Calculated properties

r²SCAN+rVV10 predicts that Cu2InBSe4 (I-4) has a bulk modulus of 79 GPa. DFT (PBEsol) gives Hf substituting for La (12-fold site) in La2Sn5 (P2/m) (1 in 8) a substitution energy of 2.35 eV. r²SCAN+U predicts that cubic Sr₂FeSnO₆ (Fm-3m, no. 225) has a wavelength (dip in reflectance) of 610 nm and a reflectance (dip in reflectance) of 5 %. In the lab, Sr3Ti2O7 (I4/mmm) shows a band gap of 3.44 eV (powder, 295 K, diffuse reflectance). DD-r²SCANH gives Ruddlesden–Popper Sr3Ti2O7 (I4/mmm) a calculated widest gap near the Fermi level of 4.096 eV and a calculated gap between filled and empty levels of 4.096 eV.